DFT results

r²SCAN gives ScNi3Be2 (P6/mmm, hexagonal) a volumetric mass density of 5.83 g/cc, an E_coh of 4.72 eV/atom and an electronic DOS g(EF) of 0.42 per eV per atom.

HSE predicts that SrAcO2I (Cmcm, orthorhombic) has a mean atomic volume of 26.1 Å^3/atom.

r²SCAN gives TmRh4Al (I4/mmm, tetragonal) a volumetric mass density of 11.22 g/cc, an E_compound − E_competing phases of 29 meV per atom and an electronic DOS g(EF) of 0.68 per eV per atom.

HSE gives LuInO3 (R3c, rhombohedral) a magnetization M of 0.00 μB per atom.

r²SCAN predicts that Na2AsH (Cmcm, orthorhombic) has a ΔHf of -0.44 eV/atom.

GGA-PBEsol predicts that α-elemental boron has a mean atomic volume of 7.2 Å^3/atom. In experiments on B (R-3m), the volume is 7.32 Å³/atom (diffraction).

GGA-PBEsol predicts that ScAl2N3 (I-4m2, tetragonal) has a lowest optical-branch frequency at the BZ center (negative for an imaginary mode) of 208.0 cm⁻¹, an average ε∞ of 5.561, an orientationally averaged refractive index in the long-wavelength limit of 2.358 and a birefringence Δn (ne − no) of 0.032.

WC predicts that hexagonal close-packed rhenium (remark: doubtful) has an average Fermi velocity of 5.197 10⁵ m/s.

PBE+D3(BJ) predicts that an atomically thin sheet of TiSnS4 (C2/m, monoclinic) (thickness 1 layer) has an energy of cleavage of 0.39 J/m^2.

the Bethe-Salpeter equation (on r2SCAN's bands) gives PSCl (P21/c) a total oscillator strength of the lowest bright exciton of 1.32 per nm³, a singlet–triplet exchange splitting of the lowest exciton of 366.2 meV, a f_osc (first bright exciton, optimal polarization) of 4.0 per nm³, a BSE binding energy of the lowest singlet exciton of 0.776 eV and an energy of the first bright exciton relative to the lowest singlet exciton of 97 meV.

r²SCAN gives elpasolite Na2LiAlH6 a magnetization M of 0.00 μB per atom.

GGA-PBE gives LuScAs (P4/nmm, tetragonal) a maximum on-site magnetic moment of 0.20 Bohr magnetons, a Js of 0.05 T, an abs((N_↑ − N_↓)/(N_↑ + N_↓)) at EF of 11 % and a ferromagnetic stabilization energy relative to the lowest competing magnetic order of 1 meV per magnetic atom.